TiFe4Si3 (titanium iron silicide) (P4/mmm); DFT-HSE06; electronic dielectric constant: 19.9; refractive index: 4.47; birefringence: 0.139; below-gap reflectance: 0.402; electronic contribution to the polarizability: 17.6 Å³ per formula unit
Ga2ZnO4 spinel; RPBE; electronic dielectric constant: 4.32; vs measured: electronic permittivity = 3.78 (single crystal, infrared ellipsometry)
AgZn3GaS5 (silver zinc gallium sulfide) (P1); DFT-HSE06; electronic dielectric constant: 5.35; refractive index: 2.31; birefringence: 0.027; below-gap reflectance: 0.157; electronic contribution to the polarizability: 28.8 Å³ per formula unit
YTiTaO6 (P21/c); DFT-r2SCAN; electronic dielectric constant: 4.75; ionic contribution to the dielectric constant: 16.9; refractive index: 2.18; birefringence: 0.095; below-gap reflectance: 0.138; electronic contribution to the polarizability: 14.0 Å³ per formula unit
Al3Li4Ge3O12Cl sodalite; DFT-HSE06; electronic dielectric constant: 2.44; refractive index: 1.56; birefringence: 0.000; below-gap reflectance: 0.048; electronic contribution to the polarizability: 24.6 Å³ per formula unit
ReTeS (F-43m); DFT-HSE06; electronic dielectric constant: 13.9; refractive index: 3.72; birefringence: 0.000; below-gap reflectance: 0.332; electronic contribution to the polarizability: 12.6 Å³ per formula unit
NiBa3Sb2O9 (P63/mmc); DFT-HSE06; electronic dielectric constant: 3.83; refractive index: 1.96; birefringence: 0.032; below-gap reflectance: 0.105; electronic contribution to the polarizability: 24.8 Å³ per formula unit
LiY(CN2)2 (Pbcn); DFT-r2SCAN (remark: has imaginary modes); electronic dielectric constant: 3.61; refractive index: 1.90; birefringence: 0.567; below-gap reflectance: 0.096; electronic contribution to the polarizability: 11.6 Å³ per formula unit; highest longitudinal-optic (LO) polar mode frequency: 2251 cm^-1